Q: What does r²SCAN give for the (111) facet of SnGe<sub>7</sub> [P-43m] (terminated by SnGe<sub>3</sub> over Ge)?
A: The work function is 4.75 eV.

Task: estimate the r2SCAN with HSE06 band edges result for RuO2 on Ga2AsP(110) (remark: this method failed a lab check: a barrier's change between two contacts on one III–V crystal; this method failed a lab check: a barrier's change between two nitrides or other such compounds on Si or Ge).
Answer: electron barrier 0.59 eV and hole barrier 1.22 eV

Task: estimate the PET-MAD-S 1.6 (machine-learned potential) result for TiWCAs [P6<sub>3</sub>mc].
Answer: formation energy -0.55 eV per atom

Task: estimate the r²SCAN result for MnAu [P4/mmm].
Answer: states at the Fermi level 0.34 per eV per atom

Q: What does r²SCAN give for CdZnS2 [Cm] (remark: without LO-TO splitting)?
A: The highest zone-center phonon frequency is 322 cm⁻¹.

Q: What does SevenNet-0 (machine-learned potential) give for kotulskite (palladium monotelluride) [P6<sub>3</sub>/mmc] (+1.5% [1-100]/[0001] shear strain) (remark: without LO-TO splitting)?
A: The highest zone-center phonon frequency is 102 cm⁻¹.

Q: What does r²SCAN give for PuNiAs [P6<sub>3</sub>/mmc]?
A: The quadrupole coupling size (As) is 28.0 MHz and the highest NQR line (As) is 14.0 MHz.

Task: estimate the BEEF-vdW result for TiIn<sub>3</sub> [I4/mmm].
Answer: formation energy 0.01 eV per atom

Task: estimate the HSE06 result for Na2SnS3 [C2/m].
Answer: calculated band gap 2.60 eV

Task: estimate the r²SCAN result for trigonal BaSi2 [P-3m1] (-0.75% biaxial strain in the (11-20) plane).
Answer: volume 25.2 Å³ per atom
Experiment gives unstrained BaSi2 (P-3m1) a volume of 25.20 Å³/atom (diffraction).

Q: What does rev-vdW-DF2 give for MoSeTe [P-3m1] (remark: without LO-TO splitting)?
A: The highest zone-center phonon frequency is 281 cm⁻¹.

Task: estimate the r2SCAN+rVV10 shifted to the HSE06 gap result for KSmGeSe<sub>4</sub> [P2<sub>1</sub>].
Answer: refractive index at 589 nm (perpendicular to the ab plane) 2.46, refractive index at 589 nm (along b) 2.61 and refractive index at 589 nm (along a) 2.65

Q: What does r2SCAN+rVV10 give for gold(111)/lanthanum gallate (010)?
A: The spacing is 2.09 Å.

Task: estimate the r²SCAN result for NbCoNiAl [F-43m].
Answer: shear modulus 83.0 GPa, Young's modulus 217 GPa, Poisson ratio 0.31, density 7.45 g/cm³, hydrostatic bulk modulus 189 GPa and universal anisotropy index 0.54

Q: What does MS2 give for NaYbP<sub>2</sub>S<sub>6</sub> [P-1]?
A: The formation energy is -0.93 eV per atom.

Task: estimate the the study of doping limits (r2SCAN, against HSE06's band edges) result for rutile germanium(IV) oxide [P4<sub>2</sub>/mnm].
Answer: n-type doping limit below the conduction-band bottom -1.20 eV and p-type doping limit above the valence-band top 0.51 eV

Task: estimate the r2SCAN+rVV10 result for RbKAsH [Cm].
Answer: calculated band gap 1.34 eV

Q: What does r²SCAN give for α-AgI<sub>3</sub>O<sub>8</sub>?
A: The hole mass (along a) is 7.8 m_e, the hole mass (along c) is 26 m_e and the hole mass (along b) is 28 m_e.

Q: What does r²SCAN give for Zn<sub>2</sub>GaO<sub>2</sub>N [Cmc2<sub>1</sub>] (600 K)?
A: The lattice thermal conductivity (a) is 14 W/(m K), the lattice thermal conductivity (b) is 16 W/(m K) and the lattice thermal conductivity (c) is 17 W/(m K).

Q: What does r²SCAN give for Hf2N [Pnnm]?
A: The reflectance (450 nm) is 39 %, the reflectance (550 nm) is 40 %, the reflectance (633 nm) is 47 % and the reflectance (650 nm) is 48 %.

Q: What does r2SCAN+rVV10 give for the (10-11) facet of HgCdTeSe [R3m] (terminated by Hg over Se)?
A: The work function is 3.53 eV.

Q: What does r2SCAN+rVV10 with HSE06 band edges give for a V<sub>S</sub> center in Nb<sub>3</sub>SBr<sub>7</sub> [P3m1]?
A: The unpaired electrons (charge +1) is 1 and the unpaired electrons (charge 0) is 0.00.

Task: estimate the r²SCAN result for the TiCu<sub>2</sub>Al/β-Ga<sub>2</sub>O<sub>3</sub>(001) contact.
Answer: interface energy -1.43 J/m²

Q: What does r²SCAN give for NiCu2Zn2 [Cmmm]?
A: The permittivity at 633 nm (ε1) is -11 and the permittivity at 633 nm (ε2) is 13.